* BaMn2Sb2 (space group I4/mmm): HSE spin magnetic moment μS on the manganese atom 4.41 Bohr magnetons; vs measured: ordered moment 3.83 μB (for Mn, at 6 K, by neutron diffraction, on a single crystal)
* BaMnF4 (barium manganese fluoride) (space group Cmc2_1): r²SCAN+rVV10 spin magnetic moment μS on the manganese atom 4.15 Bohr magnetons; vs measured: ordered moment 4.8 μB (for Mn, neutron diffraction)